First-principles data

[HSE06+D3] ZnSi2Te (I-42d): volume per atom = 23.7 Å^3/atom
[r²SCAN] LaY2H6 (P4/mmm): volume per atom = 12.8 Å^3/atom
[SOGGA] BaSrPt2Ge6 (Amm2), -1% uniaxial strain along [001]: volume per atom = 20.3 Å^3/atom
[MS2] rutile germania (P4_2/mnm): volume per atom = 9.3 Å^3/atom [experimental value: volume 9.21 Å³/atom (diffraction)]
[r²SCAN] Cu5In (P-62m): volume per atom = 13.0 Å^3/atom
[r²SCAN] Sr2Mn2O5 (Pbam): volume per atom = 12.5 Å^3/atom [experimental value: volume 12.58 Å³/atom (diffraction)]
[r²SCAN] Fe6As4O15 (P-1): volume per atom = 14.7 Å^3/atom
[PET-MAD-S 1.6 (machine-learned potential)] TaIrGe (F-43m), -2% biaxial strain in the (110) plane: volume per atom = 17.6 Å^3/atom
[r2SCAN+U] Ca2UF8 (I4/mmm): volume per atom = 15.1 Å^3/atom
[r²SCAN] thallium trifluoride (Pnma): volume per atom = 12.5 Å^3/atom [experimental value: volume 12.25 Å³/atom (diffraction)]
[r²SCAN] Ti8C4N (R-3m): volume per atom = 12.2 Å^3/atom
[SevenNet-0+D3(BJ) (machine-learned potential)] SrTaNO2 (P4mm): volume per atom = 13.4 Å^3/atom
[mBEEF] LiTiIrSi (F-43m): volume per atom = 12.9 Å^3/atom
[r2SCAN+rVV10] Sc3Se3S (Cm): volume per atom = 21.7 Å^3/atom
[r2SCAN+rVV10] BaTeSe (C2): volume per atom = 36.8 Å^3/atom
[PET-OMAD-S (machine-learned potential)] NaLiTeO4 (I-4), +0.8% uniaxial strain along [110]: volume per atom = 16.8 Å^3/atom